Task: estimate the GGA-PBEsol result for AlB2-type YB2 [P6/mmm].
Answer: lowest optical phonon frequency at Γ (imaginary shown as negative) 355.9 cm-1, average linear thermal expansion coefficient at 300 K 5.912 ppm/°C, in-plane (⊥ c) coefficient of linear thermal expansion at 300 K 5.141 ppm/°C, CTE ∥ c at 300 K 7.455 ppm/°C, Gruneisen gamma at 300 K 1.206 and isobaric heat capacity C$_p$ at T = 300 K 54.78 J/(mol K)
Experimentally, it has a linear thermal expansion coefficient of 9.4 10⁻⁶/K (AlB2 type, along a, 293 to 873 K), a linear thermal expansion coefficient of 9.4 10⁻⁶/K (in the basal plane, 300 to 900 K) and a linear thermal expansion coefficient of 8.5 10⁻⁶/K (along c, 300 to 900 K).

Task: estimate the PET-OMAD-S (machine-learned potential) result for dolomite-type B$_2$CaO$_6$Sn.
Answer: lowest optical phonon frequency at Γ (imaginary shown as negative) 163.0 cm-1, average linear thermal expansion coefficient at 300 K 6.332 ppm/°C, Gruneisen gamma at 300 K 0.904, isobaric heat capacity C$_p$ at T = 300 K 162.1 J/(mol K) and entropy S at T = 298.15 K 154.8 J/(mol K)

Task: estimate the GGA-PBEsol result for tetragonal GeO$_2$.
Answer: lowest optical phonon frequency at Γ (imaginary shown as negative) 151.3 cm-1, average linear thermal expansion coefficient at 300 K 5.465 ppm/°C, in-plane (⊥ c) coefficient of linear thermal expansion at 300 K 6.884 ppm/°C, CTE ∥ c at 300 K 2.625 ppm/°C, Gruneisen gamma at 300 K 1.195 and isobaric heat capacity C$_p$ at T = 300 K 52.35 J/(mol K)
Measurements on GeO2 (P42/mnm) find a linear thermal expansion coefficient of 4.51 10⁻⁶/K (tetragonal, 300 K, directional average), a linear thermal expansion coefficient of 6.1 10⁻⁶/K (rutile, in the basal plane, 298 K), a linear thermal expansion coefficient of 1.61 10⁻⁶/K (tetragonal, along c, 300 K), a Grüneisen parameter of 1.166 (rutile, 293 K, thermal, from Hill average bulk modulus, ultrasonic pulse) and a heat capacity of 50.4 J/(mol K) (rutile, 293 K).

Q: What does PET-OMAD-S (machine-learned potential) give for AlB2-type HfB2 [P6/mmm]?
A: The lowest optical phonon frequency at Γ (imaginary shown as negative) is 417.0 cm-1, the average linear thermal expansion coefficient at 300 K is 5.080 ppm/°C, the in-plane (⊥ c) coefficient of linear thermal expansion at 300 K is 2.962 ppm/°C, the CTE ∥ c at 300 K is 9.316 ppm/°C, the Gruneisen gamma at 300 K is 1.200 and the isobaric heat capacity C$_p$ at T = 300 K is 50.58 J/(mol K).
Measurements on it find a linear thermal expansion coefficient of 5.3 10⁻⁶/K (C32), a linear thermal expansion coefficient of 6.39 10⁻⁶/K (polycrystal, in the basal plane, 298 to 1023 K, high-temperature X-ray diffraction), a linear thermal expansion coefficient of 6.81 10⁻⁶/K (along c, 300 to 1000 K, X-ray diffraction) and a heat capacity of 49.45 J/(mol K) (AlB2 type).

Task: estimate the GGA-PBEsol result for ordered AlP$_{0.5}$As$_{0.5}$ [#166].
Answer: lowest optical phonon frequency at Γ (imaginary shown as negative) 138.7 cm-1, average linear thermal expansion coefficient at 300 K 13.66 ppm/°C, in-plane (⊥ c) coefficient of linear thermal expansion at 300 K 15.63 ppm/°C, CTE ∥ c at 300 K 9.714 ppm/°C, Gruneisen gamma at 300 K 1.779 and isobaric heat capacity C$_p$ at T = 300 K 47.46 J/(mol K)

Task: estimate the GGA-PBEsol result for CuSe$_2$Tl [#122].
Answer: lowest optical phonon frequency at Γ (imaginary shown as negative) 44.81 cm-1, average linear thermal expansion coefficient at 300 K 7.289 ppm/°C, Gruneisen gamma at 300 K 0.765, isobaric heat capacity C$_p$ at T = 300 K 96.72 J/(mol K) and entropy S at T = 298.15 K 171.48 J/(mol K)
Experiment gives CuSe2Tl (I-42d) a standard entropy of 180 J/(mol K) (at 298 K, by electromotive force measurements).

Q: What does PET-OMAD-S (machine-learned potential) give for PbSnTe$_2$ [#166]?
A: The lowest optical phonon frequency at Γ (imaginary shown as negative) is 35.60 cm-1, the average linear thermal expansion coefficient at 300 K is 32.37 ppm/°C, the in-plane (⊥ c) coefficient of linear thermal expansion at 300 K is -1.330 ppm/°C, the CTE ∥ c at 300 K is 99.78 ppm/°C, the Gruneisen gamma at 300 K is 3.024 and the isobaric heat capacity C$_p$ at T = 300 K is 107.32 J/(mol K).

Task: estimate the PET-OMAD-S (machine-learned potential) result for Nowotny–Juza LiPZn (under 6 GPa).
Answer: lowest optical phonon frequency at Γ (imaginary shown as negative) 268.4 cm-1, average linear thermal expansion coefficient at 300 K 12.80 ppm/°C, Gruneisen gamma at 300 K 1.434, isobaric heat capacity C$_p$ at T = 300 K 64.08 J/(mol K) and entropy S at T = 298.15 K 67.50 J/(mol K)

Task: estimate the PET-OMAD-S (machine-learned potential) result for rhombohedral F$_3$Ga.
Answer: lowest optical phonon frequency at Γ (imaginary shown as negative) 129.5 cm-1, average linear thermal expansion coefficient at 300 K 22.87 ppm/°C, in-plane (⊥ c) coefficient of linear thermal expansion at 300 K 35.41 ppm/°C, CTE ∥ c at 300 K -2.187 ppm/°C, Gruneisen gamma at 300 K 0.745 and isobaric heat capacity C$_p$ at T = 300 K 83.68 J/(mol K)
Experiment gives F3Ga (R-3c) a heat capacity of 89 J/(mol K) (298.15 K).

Q: What does PET-OMAD-S (machine-learned potential) give for CGe$_2$Si [#115]?
A: The lowest optical phonon frequency at Γ (imaginary shown as negative) is 135.1 cm-1, the average linear thermal expansion coefficient at 300 K is 5.050 ppm/°C, the Gruneisen gamma at 300 K is 0.824, the isobaric heat capacity C$_p$ at T = 300 K is 79.64 J/(mol K) and the entropy S at T = 298.15 K is 84.60 J/(mol K).

Task: estimate the GGA-PBEsol result for CdZnSe2 [R3m].
Answer: lowest optical phonon frequency at Γ (imaginary shown as negative) 39.76 cm-1, average linear thermal expansion coefficient at 300 K 6.161 ppm/°C, Gruneisen gamma at 300 K 0.669, isobaric heat capacity C$_p$ at T = 300 K 95.92 J/(mol K) and entropy S at T = 298.15 K 158.76 J/(mol K)

Task: estimate the GGA-PBEsol result for AuScSi [#216].
Answer: lowest optical phonon frequency at Γ (imaginary shown as negative) 220.1 cm-1, average linear thermal expansion coefficient at 300 K 9.104 ppm/°C, Gruneisen gamma at 300 K 1.632, isobaric heat capacity C$_p$ at T = 300 K 69.36 J/(mol K) and entropy S at T = 298.15 K 91.17 J/(mol K)

Q: What does PET-OMAD-S (machine-learned potential) give for half-Heusler AlGeLi?
A: The lowest optical phonon frequency at Γ (imaginary shown as negative) is 288.6 cm-1, the average linear thermal expansion coefficient at 300 K is 13.22 ppm/°C, the Gruneisen gamma at 300 K is 1.126, the isobaric heat capacity C$_p$ at T = 300 K is 66.90 J/(mol K) and the entropy S at T = 298.15 K is 75.39 J/(mol K).

Q: What does PET-OMAD-S (machine-learned potential) give for AlGa$_2$InP$_4$ [#111]?
A: The lowest optical phonon frequency at Γ (imaginary shown as negative) is 69.79 cm-1, the average linear thermal expansion coefficient at 300 K is 4.027 ppm/°C, the Gruneisen gamma at 300 K is 0.541, the isobaric heat capacity C$_p$ at T = 300 K is 175.36 J/(mol K) and the entropy S at T = 298.15 K is 219.92 J/(mol K).

Task: estimate the PET-OMAD-S (machine-learned potential) result for Mg$_2$Sb$_2$Sr [#164].
Answer: lowest optical phonon frequency at Γ (imaginary shown as negative) 75.05 cm-1, average linear thermal expansion coefficient at 300 K 16.81 ppm/°C, in-plane (⊥ c) coefficient of linear thermal expansion at 300 K 9.162 ppm/°C, CTE ∥ c at 300 K 32.09 ppm/°C, Gruneisen gamma at 300 K 1.430 and isobaric heat capacity C$_p$ at T = 300 K 121.60 J/(mol K)

Task: estimate the GGA-PBEsol result for NiSbY [#216].
Answer: lowest optical phonon frequency at Γ (imaginary shown as negative) 172.8 cm-1, average linear thermal expansion coefficient at 300 K 10.59 ppm/°C, Gruneisen gamma at 300 K 1.675, isobaric heat capacity C$_p$ at T = 300 K 72.39 J/(mol K) and entropy S at T = 298.15 K 102.12 J/(mol K)